Simulation summary

Crystal; Space group; Case; Theory; Remark; Volume per atom [Å^3/atom]; experiment
Al₂Co; No. 123; -; DFT (PBEsol); -; 14.6; -
Ta₂W₃TiC₆; No. 99; -; DFT (PBEsol); -; 10.4; -
C₂H₆Br₅SeTa; No. 36; -; PET-OMat-S+D3(BJ) (machine-learned potential); -; 19.8; -
AlB2-type erbium disilicide; -; -; DFT (r2SCAN); not the ground state; 18.6; -
Ca₂NiZn; No. 11; -; DFT (r2SCAN); -; 23.8; -
Ta2MoS6; C2/m; -; r2SCAN+rVV10; -; 19.6; -
MgTiPd₂; No. 71; -; EAM (force field); -; 17.2; -
Sb₂O₂Se; No. 139; -; MACE-MPA-0 (machine-learned potential); -; 17.5; -
Sr₂Pd₄ZnSi₃; No. 115; -; DFT (r2SCAN); -; 18.7; -
C19H16ClNO2; P-1; -; r2SCAN+rVV10; -; 9.7; -
CuAl₂ (copper dialuminide); No. 62; -; DFT (r2SCAN); -; 14.6; CuAl2 (I4/mcm): volume 14.96 Å³/atom (diffraction)
BiO₂ (bismuth tetroxide); No. 15; +3% biaxial strain in the (100) plane; hybrid DFT (HSE06); -; 15.5; unstrained BiO2 (C2/c): volume 13.98 Å³/atom (diffraction)
Ca₃Ni₂Sn₃; No. 63; -; DFT (r2SCAN); -; 23.2; -
KNa₂BS₃; No. 59; -; r2SCAN+rVV10; -; 23.8; -
LiRuF₆; No. 148; -; hybrid DFT (HSE06); -; 13.8; -
zinc-blende aluminium arsenide; -; -; r2SCAN, at 300 K with vibrations; -; 23.0; volume 22.67 Å³/atom (diffraction)
Na₄PmTb₃S₈; No. 166; -; DFT (r2SCAN); -; 23.1; -
CaC2-type barium dioxide; -; -; DFT (r2SCAN); -; 16.6; volume 16.52 Å³/atom (diffraction)
LuPd5Al4; P4/mmm; -; DFT (PBEsol); -; 15.0; -
SnHfS₄; No. 160; -; r2SCAN+rVV10; -; 22.4; -
C₅H₃ClN₂O₂; No. 1; at 2 GPa; DFT-LDA; -; 9.4; C5H3ClN2O2 (P1) at ambient pressure: volume 11.50 Å³/atom (100 K, diffraction)
γ′-Pt₃Al; -; -1.2% biaxial strain in the (001) plane; hybrid DFT (HSE06); -; 14.4; -
Hf2Ni2InSb; I-42d; -; DFT (r2SCAN); -; 18.7; -
SrAl₂O₄ (strontium monoaluminate); No. 5; -1.5% biaxial strain in the (010) plane; rigid-ion Morse (force field); -; 13.1; unstrained SrAl2O4 (P21): volume 13.71 Å³/atom (diffraction)
ScOs2C; Immm; -; rev-vdW-DF2; -; 14.4; -
ZnPtS₂; No. 10; -; r2SCAN+rVV10; -; 19.0; -
NiZn₀.₅Al₀.₅; No. 221; chemically disordered alloy; DFT (r2SCAN); -; 11.7; -
HfNiPtZn; I-4m2; -; DFT (r2SCAN); -; 14.8; -
CaIrIn₂; No. 63; -; DFT (r2SCAN); -; 22.5; -
Ta₂NbWSe₆; No. 146; -; DFT (r2SCAN); doubtful: it relaxed to a cell whose proportions differ from the given one's by over 8%; 20.6; -
BaZn2As2; P-3m1; -1% biaxial strain in the (0001) plane; DFT (PBEsol); -; 23.1; unstrained BaZn2As2 (Pnma): volume 23.19 Å³/atom (diffraction)
C₃H₂KN₅O₅; No. 14; -; r2SCAN+rVV10; -; 11.1; volume 11.49 Å³/atom (173 K, diffraction)